Calculated properties

With r2SCAN, we obtain for CaAlO(BO3) [Ccc2] (at 300 K) a lattice component of thermal conductivity (κl) of 3.7 W m⁻¹ K⁻¹, a κ_lat without phonon-isotope scattering of 3.8 W m⁻¹ K⁻¹, a polycrystalline lattice thermal conductivity (100 nm grain size) of 2.8 W m⁻¹ K⁻¹, a lattice thermal diffusivity of 1.8 mm²/s, a constant-volume heat capacity of 2.05 MJ/(m³ K) and a heat-capacity-weighted relative anharmonic linewidth (% of phonon frequency) of 2.1.
Calculations on trigonal Ru3Co2Ni [P3m1] with MS0 (remark: doubtful: it includes the strain energy of another functional's geometry) yield a heat of formation of 0.1 eV per atom.
Calculations on the (La_Ca + O_F) complex in cubic CaF2 (calcium fluoride) [Fm-3m] with HSE06 (remark: the host may rearrange around La_Ca–O_F(-2)) yield a total magnetization for charge state q = -2 of 0 Bohr magnetons.
Calculations on orthorhombic BeZnSe2 [Pna21] (at 6 GPa) with PBEsol yield a V/N of 18 Å³ per atom.
With r2SCAN, we obtain for the (10-10) facet of hexagonal DyIrIn [P-62m] (outermost layer Dy, subsurface Ir) a vertical relaxation of surface dysprosium (negative towards the centre of the slab) of -0.22 Å.
Calculations on cubic BeHg3S4 [P-43m] with HSE06 yield an electron band mass of 0.14 m₀.
Calculations on SrLa2WO7 [P21/c] with r2SCAN yield a bulk modulus K of 106 GPa.
Calculations on La2Au3ZnIn4 [P-4m2] with r2SCAN yield a N(EF) of 0.45 per eV per atom.
With r2SCAN, we obtain for VPd2Pt [P21/m] a magnetic transition temperature from mean-field theory (MFT) of 370 K and a magnon bandwidth W of 225 meV.
Calculations on pyrite-type MgSe2 with derived from HSE06, and from the study of doping limits (r²SCAN+rVV10, against HSE06's band edges) yield an energy difference between the n-type and p-type doping limits of 1.98 eV.
Calculations on cubic V3Ni20B6 [Fm-3m] with r2SCAN yield a vanadium 3d occupation number per atom of 3.9, an EF-referenced center of mass of the occupied V 3d partial DOS of -2.55 eV, a nickel 3d occupation number per atom of 8.8, an EF-referenced center of mass of the occupied Ni 3d partial DOS of -2.43 eV, a boron 2p occupation number per atom of 2.9 and an EF-referenced center of mass of the occupied B 2p partial DOS of -4.96 eV.
Calculations on hexagonal Sc2Fe3Ir [P63/mmc] with r2SCAN yield a theoretical density of 8.19 g cm⁻³, an E_compound − E_competing phases of 40 meV atom⁻¹, a cohesive energy Ec of 5.30 eV per atom and a Fermi-level density of states of 0.55 per eV per atom.
With r²SCAN+rVV10, we obtain for CsLi2Zn10Al3 [P-62m] a heat of formation of 0.0 eV per atom.
With r2SCAN, we obtain for hexagonal ScCo3B2 [P6/mmm] (+3% uniaxial strain along [11-20]) an electronic DOS in a window of about ±0.2 eV centered on the Fermi energy of 0.513 states/eV per atom, an E_strain of 7.915 meV atom⁻¹ and a σ_uniaxial (tensile > 0) of 8.364 GPa.
With r2SCAN, we obtain for tetragonal Sr3Rh2O7 [I4/mmm] a real dielectric function ε1(633 nm) of 5.9 and an imaginary part of the dielectric constant at a wavelength of 633 nm of 4.0.
With r2SCAN, we obtain for Ba7Ti(BO3)6 [R-3] an energy above the ground-state hull of 0.0 meV atom⁻¹, a cohesive energy Ec of 6.40 eV per atom and a theoretical density of 4.80 g cm⁻³.
Calculations on orthorhombic Ni2Pd2Cu [Cmmm] with r2SCAN yield a d(log moment)/d(log volume) of 0.62 and a bulk modulus of elasticity of 182 GPa.
Calculations on the bcc Nb(110)/monoclinic AlGa3N4(010) [wurtzite (11-20)] contact with r²SCAN+rVV10 with HSE06 band edges (remark: this method failed a lab check: a barrier's change between two metals on one substrate) yield an n-type barrier height of 1.12 eV and a p-type barrier height of 2.61 eV.
Calculations on monoclinic Cu2GaTe2S [Cc] with r2SCAN yield a gallium electric field gradient (Vzz) of -2.95 ×10²¹ V/m², an asymmetry parameter η of the Ga EFG tensor of 0.50, a Ga quadrupolar coupling magnitude of 12.2 MHz, a highest-frequency Ga NQR line of 6.35 MHz, a sulfur electric field gradient (Vzz) of 5.83 ×10²¹ V/m² and an asymmetry parameter η of the S EFG tensor of 0.15.
Calculations on Cu2O(SO4) [Pnnm] with r2SCAN yield an elastic constant C44 of 10.7 GPa, an elastic constant C55 of 23.7 GPa and an elastic constant C66 of 39.3 GPa.
Calculations on monoclinic MgHg2S3 [Cc] with HSE06 yield a V/N of 25 Å³ per atom.
With r²SCAN+rVV10, we obtain for the (110) facet of tetragonal In4GeTe5 [I4/m] a work function φ of 4.3 eV.
With r²SCAN + SOC, we obtain for triclinic Y3AgO6 [P-1] (remark: The undoped crystal's own electrons and holes change the coefficient by 10 μV/K or more up to 10¹⁸ per cm³ at 900 K, and the second set's often at heavier doping and lower temperature too. Those values hang on the gap, and on giving electrons and holes the same relaxation time. r2SCAN usually makes a gap too narrow. HSE06 gives these bands a gap of 2.47 eV) a largest principal value of the undoped σ/τ tensor at 900 K of 0.0042 ×10¹⁸ per Ω m s, an intrinsic conductivity per relaxation time σ/τ at 900 K along the second most conductive axis of 0.0010 ×10¹⁸ per Ω m s and a smallest eigenvalue of the σ/τ tensor at zero doping and 900 K of 0.00063 ×10¹⁸ per Ω m s.
Calculations on orthorhombic MgPtGa4 [Cmcm] with r2SCAN yield an average volume of magnesium atoms by Bader partitioning of 6.7 Å3, an average volume of platinum atoms by Bader partitioning of 25.2 Å3 and an average volume of gallium atoms by Bader partitioning of 18.4 Å3.
With r2SCAN, we obtain for rhombohedral Pb4SnSe2Te3 [R3m] (at 2 GPa) a V/N of 31 Å³ per atom.
Calculations on orthorhombic Sr3In2Al [Pnma] with r2SCAN yield a distance between the nearest indium and aluminum atoms of 2.79 Å, a distance between the nearest strontium and aluminum atoms of 3.36 Å and a distance between the nearest strontium and indium atoms of 3.48 Å.
With r²SCAN+U, we obtain for cubic Rb2KCrF6 [Fm-3m] a Cr atomic magnetic moment μ(Cr) of 2.41 Bohr magnetons.
Calculations on LaBiSe3 [P21/m] with r²SCAN+rVV10 yield a lanthanum electric field gradient (Vzz) of -6.50 ×10²¹ V/m², an asymmetry parameter η of the La EFG tensor of 0.96, a La quadrupolar coupling magnitude of 32.4 MHz, a highest-frequency La NQR line of 6.25 MHz, a bismuth electric field gradient (Vzz) of -11.7 ×10²¹ V/m² and an asymmetry parameter η of the Bi EFG tensor of 0.01.
With r2SCAN, we obtain for Pt6Zn5Si [Immm] a silicon electric field gradient (Vzz) of -0.61 ×10²¹ V/m² and an asymmetry parameter η of the Si EFG tensor of 0.83.
Calculations on trigonal SrScZn2Ga2 [P-3m1] with PBEsol yield a V/N of 20 Å³ per atom.
With r2SCAN, we obtain for tetragonal HfZrAu2Ge4 [P4mm] an absorption cross section per unit volume of a small sphere in water from 400 to 700 nm of 12 μm²/μm³ and an absorption cross section per unit volume of a small sphere in water from 700 to 1350 nm of 4.0 μm²/μm³.
When CuCrS2 (R3m) is measured, the volume is 16.35 Å³/atom (300 K, diffraction). Calculations on CuCrS2 [P63mc] with HSE06 yield a V/N of 17 Å³ per atom.